Experimental results

Al2Er (MgCu2 type, Fd-3m, 24 atoms per cell) by measurement -> volume of the unit cell 473.9 Å³, or 19.75 Å³ per atom
ErSi (Cmcm, 8 atoms per cell, diffraction) by measurement -> volume of the unit cell 163.9 Å³, or 20.49 Å³ per atom